HSE gives Bi4SiO4(CO3)4 [I-42d] a mean atomic volume of 17.6 Å³/atom.
GGA-PBE predicts that tetragonal LaC2 [I4/mmm] has a mean atomic volume of 17.2 Å³/atom. Experiment gives it a volume of 16.95 Å³/atom (diffraction).